First-principles data

formula & symmetry & system & method & remark & result & measured \\
\hline
AsCu3S4 & No. 215 & T/K = 300 & r2SCAN meta-GGA & - & κ_L 5.0 W/m-K; k_L (no isotope scattering) 5.0 W/m-K; lattice contribution to the thermal conductivity with 100 nm grains 3.1 W/m-K; phonon thermal diffusivity D_ph 2.4 mm²/s; volumetric heat capacity at constant volume 2.09 MJ/(m³ K); specific-heat-weighted anharmonic phonon linewidth in percent of frequency 2.9 & AsCu3S4 (Pmn21): thermal conductivity 3.02 W/(m K) (300 K) \\
F8TiZn2 & No. 12 & holes & HSE06 + SOC & - & thermoelectric power at 300 K and a carrier density of 1e+18 cm⁻³ 768 uV/K; thermoelectric power at 300 K and a carrier density of 1e+19 cm⁻³ 570 uV/K; thermoelectric power at 300 K and a carrier density of 1e+20 cm⁻³ 372 uV/K; thermoelectric power at 300 K and a carrier density of 1e+21 cm⁻³ 174 uV/K & - \\
Pt (110) & No. 139 & slab thickness = 21.3 Å & OFR2 & doubtful: it includes the strain energy of another functional's geometry & surface energy σ 1.67 J m-2 & Pt (Fm-3m): mean surface energy 2.28 J/m² (polycrystal) \\
Ca2SnSe3 & Immm & - & r²SCAN+rVV10 shifted to the HSE06 gap & - & absorption threshold for vertical transitions at α = 10 μm⁻¹ 1.88 eV; η_max of an ideal 0.5 μm thick solar cell (direct transitions only) 26.4 % & - \\
C13H10BrN3O2 & P-1 & - & r²SCAN+rVV10 & - & VB1–VB2 splitting 0.00 eV & - \\
Mg2Ni3Sb3V & No. 9 & - & r2SCAN meta-GGA & - & 3d orbital population per V atom (occupied states) 3.9; centroid of the occupied V 3d PDOS (E_VBM = 0) -1.94 eV; 3d orbital population per Ni atom (occupied states) 9.0; centroid of the occupied Ni 3d PDOS (E_VBM = 0) -2.38 eV; 5s orbital population per Sb atom (occupied states) 1.7; centroid of the occupied Sb 5s PDOS (E_VBM = 0) -10.22 eV & - \\
Cd6S2Se3Te & Pm & +1.6% uniaxial strain along [001], other dimensions held & r2SCAN meta-GGA & - & hole effective mass (harmonic mean over directions) 0.302 mₑ; ΔE vs. the undeformed cell 1.485 meV/atom; tension-positive uniaxial stress 1.298 GPa & - \\
Ge2S6Si & No. 43 & - & DFT (PBEsol) & - & static dielectric constant 6.7 & - \\
GaMgNO & No. 29 & - & r2SCAN meta-GGA & - & stiffness coefficient c44 63.3 GPa; stiffness coefficient c55 77.2 GPa; stiffness coefficient c66 66.7 GPa & - \\
CaMgSi & No. 62 & - & r2SCAN meta-GGA & - & volume 22.8 Å^3/atom & volume 22.93 Å³/atom (296 K, diffraction) \\
MgCd3Te4 & Amm2 & Cu on Cd's site & r²SCAN+rVV10, against HSE06's band edges & - & acceptor CTL w.r.t. VBM 0.70 eV; distance of the deepest charge transition level from the closer band edge 0.70 eV; defect luminescence band maximum 1.08 eV; classical barrier for nonradiative carrier capture 2.05 eV & - \\
orthorhombic NiGe (101)/SiC (110) [F-43m] interface & - & - & r²SCAN+rVV10 with HSE06 band edges & this method failed a lab check: a barrier's change between two metals on one substrate & electron injection barrier 0.56 eV; hole injection barrier 1.66 eV & - \\